Calculations on ScNbGe (#139) with r2SCAN meta-GGA yield a largest spin moment within a sphere of 0.18 μB.
Calculations on Sn3GeSe4 (#13) with r2SCAN+rVV10 yield a field gradient Vzz (Ge) of 3.63 ×10²¹ V/m², a field gradient's asymmetry (Ge) of 0.68, a quadrupole coupling size (Ge) of 17.2 MHz and a highest NQR line (Ge) of 2.76 MHz.
With r2SCAN+rVV10, we obtain for KAgCuBr5 (C2/c) a volume of 29.3 Å³/atom.
With r2SCAN meta-GGA, we obtain for La2MgPd3Ge4 (#115) a unscreened plasma energy of free electrons of 4.48 eV, a least unscreened plasma energy over polarisations of 3.20 eV, a lowest plasmon of 13.48 eV, a plasmonic quality −ε1/ε2 at 633 nm of 0.02, a sunlight absorbed by an opaque piece of 44 % and a daylight through a 10 nm film of 33 %.
With r2SCAN meta-GGA, we obtain for Ti7Zn2In3 (Fmmm) an elastic constant (C44) of 81.9 GPa, an elastic constant (C55) of 12.1 GPa and an elastic constant (C66) of 82.2 GPa.
With G₀W₀@r2SCAN (with r2SCAN's spin-orbit coupling added), we obtain for HgCd2S3 (#9) a computed least direct gap by G0W0 with spin-orbit coupling of 1.60 eV and a computed excess of the least direct gap over the band gap by G0W0 with spin-orbit coupling of 0.00 eV.
Calculations on S on As's site next to a vacancy of As in zinc-blende GaAs (F-43m) with HSE06 hybrid DFT (remark: S_As–v_As can rearrange into a lower defect; shallow levels aren't counted) yield a highest stable charge of 2 e.
Calculations on C16H6CuN8 (#2) with r2SCAN+rVV10 yield an elastic constant (C44) of 6.9 GPa, an elastic constant (C55) of 6.9 GPa, an elastic constant (C66) of 9.1 GPa, an elastic constant (C14) of 0.6 GPa, an elastic constant (C15) of -1.6 GPa and an elastic constant (C16) of 1.3 GPa.
Experiment gives NaMgF3 (Pnma) a formation enthalpy of -1702 kJ/mol (powder, 298 K, precipitation calorimetry). Calculations on CaIrO3-type NaMgF3 with r2SCAN meta-GGA yield an energy of formation of -3.48 eV/atom.
With PET-OMAD-S (machine-learned potential), we obtain for V2NAs (P63/mmc) a lowest optical phonon at the zone centre (negative if imaginary) of 117.8 cm⁻¹.
With r2SCAN+rVV10, we obtain for CaYAgSe3 (P21/m) a gap slope with pressure of -39.0 meV/GPa, a computed gap slope with log volume of 2.02 eV, a computed least direct gap slope with log volume of 1.66 eV and a hydrostatic bulk modulus of 51.9 GPa.
Calculations on La4Pd2N (#12) with r2SCAN meta-GGA yield an elastic constant (C44) of 27.9 GPa, an elastic constant (C55) of 22.3 GPa, an elastic constant (C66) of 18.2 GPa, an elastic constant (C15) of -3.7 GPa, an elastic constant (C25) of -2.2 GPa and an elastic constant (C35) of 4.4 GPa.
With r2SCAN meta-GGA, we obtain for Y3WB7 (#63) a highest mode slope of 5.1 cm-1/GPa, a highest mode Gruneisen parameter of 1.17, a least Gruneisen parameter of modes from 50 cm-1 of 0.62 and a bulk modulus of 177 GPa.
Calculations on Sb3TeSe3 (#217) with HSE06 hybrid DFT yield a computed band gap of 0.00 eV.
Calculations on RbCu3S2 (C2/m) with r2SCAN meta-GGA yield a field gradient Vzz (Rb) of -4.85 ×10²¹ V/m², a field gradient's asymmetry (Rb) of 0.02, a quadrupole coupling size (Rb) of 15.7 MHz and a highest NQR line (Rb) of 7.83 MHz.
With r2SCAN+rVV10, we obtain for Tl5USe5 (#12) a computed least direct gap of 1.01 eV and a computed band gap with spin-orbit coupling of 0.78 eV.